Calculated properties

Cd4SSe2Te [Amm2], neutral Te interstitial, 32-atom cell by DFT-HSE06 => computed widest gap near the Fermi level 0.531 eV, computed gap between filled and empty levels 0.531 eV
HCrO2 [Cc], neutral vacant O site (VO) (site 2 of 2), 32-atom supercell by DFT-r2SCAN => computed widest gap near the Fermi level 1.283 eV, computed gap between filled and empty levels 1.283 eV; vs experiment: HCrO2 (phase not stated): optical gap 3.0 eV (n-type inner layer of passive film on Cr, pH 8.5 buffer, photocurrent spectroscopy)
HfTi2GeO8 [Pmm2] by DFT-PBEsol => computed widest gap near the Fermi level 1.975 eV, computed gap between filled and empty levels 1.975 eV
InGaSSe [C2/m] by r2SCANh => computed widest gap near the Fermi level 1.913 eV, computed gap between filled and empty levels 1.913 eV
Y2Sc2GaN5 (yttrium scandium gallium nitride) [R-3m], neutral vacant N site (VN) (next to 6 Y), 30-atom supercell by TM => computed widest gap near the Fermi level 0.703 eV, computed gap between filled and empty levels 0.000 eV
KCr3O8 [P-1], neutral O vacancy (site 1 of 3), 36-atom cell by r2SCAN+rVV10 => computed widest gap near the Fermi level 0.543 eV, computed gap between filled and empty levels 0.543 eV
akimotoite (MgSiO3) [R-3], Cd substitutional on Si (CdSi), 1/8 substitution by LC-ωPBE (remark: doubtful) => computed widest gap near the Fermi level 6.488 eV; vs experiment: undoped MgSiO3 (enstatite, Pbca): band gap 8.8 eV (300 K, normal-incidence specular reflectance)
HfPt4S2Se8, 2D form by DFT-HSE06 => computed widest gap near the Fermi level 1.520 eV, computed gap between filled and empty levels 1.520 eV
PtS [P42/m], Ca substituting for Pt (site 3 of 3), 3.12% Ca by r2SCAN+SOC => computed widest gap near the Fermi level 0.447 eV, computed gap between filled and empty levels 0.447 eV; vs experiment: undoped PtS (P42/mmc): band gap 1.4 eV (powder, diffuse reflectance)
Zn2NBr [Pna21], C substitutional on N (CN), 1/8 substitution by DD-RSH-CAM => computed widest gap near the Fermi level 3.021 eV, computed gap between filled and empty levels 3.021 eV, net spin moment of the cell 1 μB, largest spin moment on one atom 0.499 μB; vs experiment: undoped Zn2NBr (Pna21): band gap 3.28 eV
Mg3Cd5S6Se2 [Cm], neutral vacant S site (VS) (site 3 of 6), 32-atom supercell by HSEsol => computed widest gap near the Fermi level 2.251 eV, computed gap between filled and empty levels 2.251 eV
SrSnF6 [R-3], neutral F vacancy, 32-atom cell by DD-RSH-CAM (remark: doubtful) => computed widest gap near the Fermi level 5.658 eV
BaSrSiO4 [P21/m] by DFT-HSE06 => computed widest gap near the Fermi level 6.317 eV, computed gap between filled and empty levels 6.317 eV
ordered Mg0.75Hg0.25S [Pmn21] by DFT-HSE06 => computed widest gap near the Fermi level 3.241 eV, computed gap between filled and empty levels 3.241 eV
HfSnPt2Se8 [P2/m], Cr substituting for Pt (site 2 of 2), 1 in 4 by r2SCAN+rVV10 (remark: doubtful: the moment doesn't fit the electron count, so bands are partly filled on this k-mesh) => computed widest gap near the Fermi level 0.377 eV, computed gap between filled and empty levels 0.000 eV
ordered SnTe0.25S1.75, neutral vacant S site (VS) (site 3 of 3) in a sheet, 36-atom supercell by DFT-PBEsol => computed widest gap near the Fermi level 0.847 eV, computed gap between filled and empty levels 0.000 eV
PdZnF4 (palladium zinc fluoride) [I-4] by DFT-HSE06 => computed widest gap near the Fermi level 3.658 eV, computed gap between filled and empty levels 3.658 eV
BaNi2As2O8 [R-3], P substitutional on As (PAs), 1/8 substitution by DFT-HSE06 => computed widest gap near the Fermi level 4.802 eV, computed gap between filled and empty levels 4.802 eV, net spin moment of the cell 16 μB, largest spin moment on one atom 1.754 μB
Ga2Al4AsSb5 [P3m1] by DFT-PBEsol => computed widest gap near the Fermi level 0.229 eV, computed gap between filled and empty levels 0.229 eV
ordered GaTe0.5S0.5, Cd substitutional on Ga (CdGa) (next to 1 Ga, 1 S and 2 Te) in a sheet, 1/16 substitution by r2SCAN+D4 => computed widest gap near the Fermi level 1.576 eV, computed gap between filled and empty levels 0.000 eV
ScInGaN3 [C2/m], Cd substituting for Ga (site 1 of 2), 1 in 4 by DFT-HSE06 => computed widest gap near the Fermi level 2.084 eV, computed gap between filled and empty levels 0.000 eV
ordered MgS0.25Se0.75 [Pmn21], As substitutional on S (AsS), 1/8 substitution by r2SCAN+rVV10 => computed widest gap near the Fermi level 2.049 eV, computed gap between filled and empty levels 0.827 eV
Ga3AlP2As2 [Fmm2], neutral vacant As site (VAs), 32-atom supercell by DFT-PBEsol (remark: doubtful) => computed widest gap near the Fermi level 0.246 eV
CsYZnTe3 (cesium yttrium zinc telluride) [Cmcm], Bi substitutional on Y (BiY), 1/6 substitution by MS-B86bl => computed widest gap near the Fermi level 1.677 eV, computed gap between filled and empty levels 1.677 eV
MgCd3Te4 [Amm2], Zn substituting for Cd (site 1 of 2), 1 in 12 by DFT-HSE06 => computed widest gap near the Fermi level 1.873 eV, computed gap between filled and empty levels 1.873 eV
Zn4SSe2Te [R3m], As substitutional on S (AsS), 1/4 substitution by DFT-HSE06 => computed widest gap near the Fermi level 1.841 eV, computed gap between filled and empty levels 0.000 eV
Cs2CrHg2Br4 (cesium chromium mercury bromide) [I4/mmm] by DFT-HSE06 => computed widest gap near the Fermi level 2.391 eV, computed gap between filled and empty levels 2.391 eV, largest spin moment on one atom 3.674 μB
Ag3SI [R3], Cl substituting for S, 1 in 7 by DFT-HSE06 => computed widest gap near the Fermi level 1.278 eV, computed gap between filled and empty levels 0.000 eV; vs experiment: undoped Ag3SI (β, Pm-3m): optical gap 1.11 eV (298 K, annealed, photoacoustic spectroscopy)
MnCl2Br2 [P-1], Nb substitutional on Mn (NbMn), 1/6 substitution by r2SCAN+rVV10 => computed widest gap near the Fermi level 0.417 eV, computed gap between filled and empty levels 0.417 eV
Cs2CdNiF6 (cesium cadmium nickel fluoride) [Fm-3m], neutral interstitial F (F_i), 30-atom supercell by DFT-HSE06 (remark: not the ground state) => computed widest gap near the Fermi level 3.879 eV, computed gap between filled and empty levels 0.795 eV, net spin moment of the cell 7 μB, largest spin moment on one atom 1.873 μB
RbK2BiI6 (rubidium potassium bismuth iodide) [R3] by DFT-HSE06 => computed widest gap near the Fermi level 3.822 eV, computed gap between filled and empty levels 3.822 eV
Ni2SiO4 [Fd-3m], Be substitutional on Ni (BeNi), Be doping level: 12.5% by DFT-HSE06 => computed widest gap near the Fermi level 4.598 eV, computed gap between filled and empty levels 4.598 eV, net spin moment of the cell 14 μB, largest spin moment on one atom 1.738 μB